K₃Ag₃As₂ in R3̄m, #166
functional: HSE06
density: 4.301 g/cm³
mean distance to the nearest neighbour: 2.904 Å
lattice constant a: 6.065 Å
lattice constant c: 21.48 Å
mean distance from Ag to its 2 nearest neighbours: 2.553 Å
experiment: a = 5.99, c = 21.35 Å (diffraction)